Calculated properties

According to r2SCAN meta-GGA, V<sub>2</sub>LiF<sub>6</sub> (space group R3) has a mean atomic volume of 11.6 Å³ per atom.

At the r²SCAN+rVV10 level, Zr<sub>2</sub>BrCl (space group R3m) shows a mean atomic volume of 23.8 Å³ per atom.

At the HSE06 hybrid DFT level, NiLi<sub>3</sub>OF<sub>3</sub> (space group P4/mmm) shows a mean atomic volume of 8.5 Å³ per atom.

According to r2SCAN meta-GGA, Nb<sub>4</sub>In<sub>2</sub>O<sub>11</sub> (space group R-3c) has a mean atomic volume of 12.7 Å³ per atom.

At the r2SCAN meta-GGA level, IrLiO<sub>3</sub> (space group C2/m) shows a mean atomic volume of 11.5 Å³ per atom.

According to GGA-PBEsol, AgLiCl<sub>2</sub> (space group P4/mmm) has a mean atomic volume of 19.0 Å³ per atom.

According to r2SCAN meta-GGA, BaRbH<sub>3</sub> (space group P4/nmm) has a mean atomic volume of 21.7 Å³ per atom.

According to rSCAN, cubic ZnSe has a mean atomic volume of 22.6 Å³ per atom. In experiments on it, the volume is 22.76 Å³/atom (diffraction).

At the r2SCAN meta-GGA level, LiBC<sub>2</sub> (space group Cmcm) shows a mean atomic volume of 8.2 Å³ per atom.

At the PET-MAD-S 1.6 (machine-learned potential) level, hexagonal La<sub>2</sub>O<sub>3</sub> (space group P-3m1) shows a mean atomic volume of 16.3 Å³ per atom. Measurements on La2O3 (Ia-3) find a volume of 18.62 Å³/atom (diffraction).

At the r2SCAN meta-GGA level, Ti<sub>6</sub>C (space group R-3m) shows a mean atomic volume of 15.7 Å³ per atom.

At the GGA-PBEsol level, C15 Laves phase V<sub>2</sub>Ta shows a mean atomic volume of 14.6 Å³ per atom. Measurements on it find a volume of 15.29 Å³/atom (diffraction).

At the r²SCAN+rVV10 level, Y2CBr2 (space group P3m1) shows a mean atomic volume of 23.6 Å³ per atom.

At the GGA-PBE level, Ti<sub>9</sub>S<sub>10</sub> (space group P-6m2) shows a mean atomic volume of 16.0 Å³ per atom.

At the r²SCAN+rVV10 level, BaNaBO<sub>3</sub> (space group C2/m) shows a mean atomic volume of 13.3 Å³ per atom. When it is measured, the volume is 13.51 Å³/atom (diffraction).

At the r2SCAN meta-GGA level, Zr<sub>3</sub>Te<sub>2</sub>S<sub>2</sub>Br<sub>4</sub> (space group P2/m) shows a mean atomic volume of 31.2 Å³ per atom.